Computed values

With r2SCAN+rVV10, we obtain for W3MoSe4S4 (P-6m2) (T = 600 K) a median mean free path of heat-carrying phonons of 110 nm, a median heat-carrier speed of 2.8 km/s and a median τph (heat carriers) of 27 ps.
With r²SCAN, we obtain for YSiS3 (P21/c) (remark: without LO-TO splitting) a highest phonon wavenumber at q = 0 (without LO–TO splitting) of 609 cm⁻¹.
Calculations on KBaSeBr (P4/mmm) with HSE06 yield a calculated band-gap energy of 3.18 eV.
Calculations on NaOsOCl4 (C2/m) with HSE06+D3(BJ) (remark: doubtful) yield a net magnetization of 0.14 μB per atom.
With HSE06, we obtain for Mg2SnCdSe4 (C2/m) (under biaxial strain of -0.75% in the (010) plane) a calculated band-gap energy of 0.82 eV.
With r²SCAN, we obtain for Cs2HfO3 (Cmcm) a crystallographic density Dx of 6.33 g/cc, an E_hull (compound itself excluded from the hull) of -71 meV atom⁻¹ and an E_coh of 5.40 eV atom⁻¹.
Calculations on Y3RhPt2Zn2Sn (Amm2) with r²SCAN yield a modulus of elasticity in shear of 34.1 GPa, a Young's modulus E of 92.8 GPa, a Poisson's ratio of 0.36, a crystallographic density Dx of 9.28 g/cc, a bulk modulus of 111 GPa and an elastic anisotropy (universal index) of 0.71.
With HSE06 + SOC, we obtain for hole carriers in Hf3ZrO8 (I-42m) a thermoelectric power (TEP) at 600 K with doping of 1e+18 per cubic centimetre of 856 μV/K, a thermoelectric power (TEP) at 600 K with doping of 1e+19 per cubic centimetre of 658 μV/K, a thermoelectric power (TEP) at 600 K with doping of 1e+20 per cubic centimetre of 460 μV/K and a thermoelectric power (TEP) at 600 K with doping of 1e+21 per cubic centimetre of 266 μV/K.
With HSE06, we obtain for the (010) face of SiO2 (Cc) (O-terminated, with Si beneath, from the bulk band edges) a surface electron affinity χ of 2.91 eV. Measurements on SiO2 (phase not stated) find a surface electron affinity of 0.9 eV.
With r²SCAN, we obtain for Y3VB7 (Cmcm) a resistivity–mean free path product along the worst axis of 46.3 ×10⁻¹⁶ Ω m² and a degree of transport spin polarisation of 5 %.
With r²SCAN, we obtain for AgGaSn (Imm2) a 450 nm reflectance of 67 %, a 550 nm reflectance of 69 %, a 633 nm reflectance of 69 % and a 650 nm reflectance of 69 %.
Calculations on MgZrNi2 (P4/mmm) with r²SCAN yield a magnesium electric field gradient (Vzz) of -0.60 ×10²¹ V/m², an asymmetry parameter η of the Mg EFG tensor of 0.00, a Mg quadrupolar coupling constant CQ (absolute value) of 2.91 MHz, a position of the highest-frequency peak in the magnesium NQR spectrum of 0.873 MHz, a zirconium electric field gradient (Vzz) of 0.42 ×10²¹ V/m² and an asymmetry parameter η of the Zr EFG tensor of 0.00.
With HSE06, we obtain for CuZn2AlTe4 (I-42m) a calculated direct band gap of 2.26 eV, a bandgap calculated with spin–orbit coupling (SOC) of 2.01 eV and a calculated direct gap Eg,dir with spin-orbit coupling included of 2.01 eV.
With HSE06, we obtain for AgNi2S4 (Fd-3m) a calculated spin-resolved band gap (one channel) of 1.59 eV.
Calculations on YHfIrO6 (P-31c) with r²SCAN yield an effective hole mass parallel to the ab plane of 3.7 m0 and a mh* along c of 7.4 m0.
With PBEsol+DMFT, we obtain for Lu2Ni3MnGe4 (P-4m2) a largest paramagnetic-state d-shell local moment at long times of 2.135 μ_B and an instantaneous d-shell moment (maximum over sites) of 2.755 μ_B.
Calculations on AgZn3InS5 (P1) with AMSET without the carriers' screening of phonons (r2SCAN's bands fitted to HSE06's, with spin-orbit coupling) yield a ratio of POP to total scattering rate for electrons in the pristine crystal at T = 600 K of 96 %, a ratio of the maximum n-type power factor along the best axis to the worst-axis power factor at the same carrier concentration (AMSET, 600 K) of 1.1, an AMSET-calculated best-axis power factor (PF) at 600 K, maximized over electron concentration of 4.0 μW/(cm K²), an electrical conductivity at an electron concentration of 10¹⁹ cm⁻³ and 600 K (AMSET) of 95 S/cm and an electron mobility at n = 10¹⁹ cm⁻³ and 600 K (AMSET) of 59 cm² V⁻¹ s⁻¹.
With r2SCAN+rVV10, we obtain for Y2Te3 (P-1) a formation energy from the elements of -1.67 eV atom⁻¹.
With DD-RSH-CAM, we obtain for Al on the Ge site in cubic spinel Ge3N4 (on the 16d position, fractional coordinates 0.5, 0.5, 0.5) (remark: further charges may be stable) a (0/-1) defect level above the top of the valence band of 0.51 eV and a (0/-1) defect level below the bottom of the conduction band of 3.32 eV.
Calculations on YNi4Ga (P-6m2) with r²SCAN yield a mean atoms-in-molecules (AIM) charge on Y of 1.72 e, a mean atoms-in-molecules (AIM) charge on Ni of -0.42 e and a mean atoms-in-molecules (AIM) charge on Ga of -0.02 e.
Calculations on C12H8O2S (C2/c) (external pressure of 1 GPa) with HSE06+D3 yield a length of lattice vector a of 9.754 Å, a cell length b of 13.57 Å, a unit cell dimension c of 6.775 Å, a crystallographic density Dx of 1.601 g/cc, a mean NN distance of 1.179 Å and a smallest first-neighbour distance of oxygen of 1.434 Å. As measured, C12H8O2S (C2/c) has a = 10.043, b = 13.844, c = 7.024 Å (single crystal, 173 K, single-crystal X-ray diffraction, on the paper's own axes).
Calculations on NaHgInCl6 (P-31c) with r2SCAN+rVV10 yield a sodium electric field gradient (Vzz) of -0.038 ×10²¹ V/m², an asymmetry parameter η of the Na EFG tensor of 0.00, a Na quadrupolar coupling constant CQ (absolute value) of 0.094 MHz, a position of the highest-frequency peak in the sodium NQR spectrum of 0.047 MHz, an indium electric field gradient (Vzz) of 0.21 ×10²¹ V/m² and an asymmetry parameter η of the In EFG tensor of 0.00.
With HSE06, we obtain for CoSnF6 (R-3) (remark: without LO-TO splitting) a highest phonon wavenumber at q = 0 (without LO–TO splitting) of 628 cm⁻¹.
With r²SCAN, we obtain for LaNiPdGe2 (I-4m2) a DOS(EF) of 0.63 per eV per atom.